Al3Au2Y3 (P-62m)
functional: DFT (r2SCAN)
remark: metallic, and in good metals electrons carry most of the heat
K/μ: 2.84
longitudinal sound velocity: 4.23 km/s
transverse wave speed c_T: 2.07 km/s
average speed of sound: 2.33 km/s
θ_Debye: 246 K
κ_min: 0.59 W/mK

grossular (Al2Ca3Si3O12), Al on the Si site
functional: r2SCAN with HSE06 band edges
remark: further charges may be stable
zero-phonon line (ZPL) for electron capture at q = 0: 5.32 eV
d_FC (electron capture, initial charge state 0): 1.34 eV
mean phonon energy ħω for electron capture at q = 0: 70 meV
lower limit of the Huang-Rhys parameter for electron capture at q = 0: 19.1
classical electron capture barrier ΔE_b (initial charge 0): 2.96 eV
peak emission energy E_em for electron capture at charge 0 (if radiative): 3.98 eV

Rb3Sc2PuSe6 (C2/m)
functional: r2SCAN+rVV10
J_s: 0.17 T

Ba2BO3Br (P-3m1), B vacancy
functional: hybrid DFT (HSE06)
charge-state transition level (+2/+1) referenced to the VBM: 0.61 eV
charge-state transition level (+2/+1) under the CBM: 4.28 eV
charge-state transition level (+1/-1) referenced to the VBM: 2.31 eV
charge-state transition level (+1/-1) under the CBM: 2.57 eV
charge-state transition level (-1/-3) referenced to the VBM: 3.23 eV
charge-state transition level (-1/-3) under the CBM: 1.66 eV

STGS (Sr3Ga3TaSi2O14) (P321)
functional: DFT (r2SCAN)
CBM effective mass: 0.70 mₑ

Zn5MgS5Se (P3m1), neutral Zn vacancy (site 5 of 5), 36 atoms per supercell
functional: DFT (r2SCAN)
remark: doubtful: the moment doesn't fit the electron count, so bands are partly filled on this k-mesh
total spin moment per cell: 0.751 μ_B
largest local magnetic moment (spin contribution): 0.248 μ_B

CuLiF3 (Cc)
functional: DFT (r2SCAN)
electron DOS effective mass: 18 mₑ
effective density of states for electrons at T = 300 K: 1.9e+21 cm^-3
energy separation to the next conduction band of the same spin: 0.00 eV
hole eff. mass: 14 mₑ
m_dh*: 16 mₑ
effective DOS N_v (T = 300 K): 1.5e+21 cm^-3

InBiBa2Se5 (Cmc2_1)
functional: vdW-DF2
calculated electronic band gap: 0.8 eV
lab value: band gap = 1.4 eV

MoTiBa2O6 (Fm-3m)
functional: DFT (r2SCAN)
volume: 13 A^3/atom

Au2Ba4AsP (P2/m)
functional: r2SCAN + spin-orbit coupling
remark: The undoped crystal's own electrons and holes change the coefficient by 10 μV/K or more up to 10¹⁹ per cm³ at 600 K and up to 10²⁰ at 900 K, and the second set's often at heavier doping and lower temperature too. Those values, of which some even have their sign reversed, hang on the gap, and on giving electrons and holes the same relaxation time. r2SCAN usually makes a gap too narrow. HSE06 gives these bands a gap of 0.93 eV
S_undoped(600 K): -559 μV K⁻¹
S_undoped(900 K): -397 μV K⁻¹

RbK2Au3P2 (R-3m)
functional: r2SCAN+rVV10
E_hull: 0.0 meV atom⁻¹
cohesive energy per atom: 3.21 eV/atom
ρ_calc: 6.42 g/cc
formation energy E_f calculated with spin–orbit coupling (SOC): -0.554 eV/atom

Sr5O9As2 (P2_1), ion: Mn2+
functional: a hybrid's calculation of manganese's light (HSE06 ΔSCF on r2SCAN+U's structure, scaled to measurement)
emission energy E_em of Mn²⁺: 1.89 eV

Te2Se (P63mc), F on Se's site, in the growth that favours it most
functional: r2SCAN+rVV10 with HSE06 band edges
remark: further charges may be stable
formation energy for E_F in the middle of the band gap: 0.47 eV

ReWVS6 (P6_3/m)
functional: hybrid DFT (HSE06)
calculated electronic band gap: 1.3 eV

ZrTi4Zn (P4/mmm)
functional: DFT (r2SCAN)
net magnetic moment μ: 0.0 μB per atom

PtIr3Sr2Ge4 (P-4m2)
functional: DFT (r2SCAN)
L*: 78
CIE 1976 a* coordinate: 3
CIE 1976 b* coordinate: 4
chroma C*: 5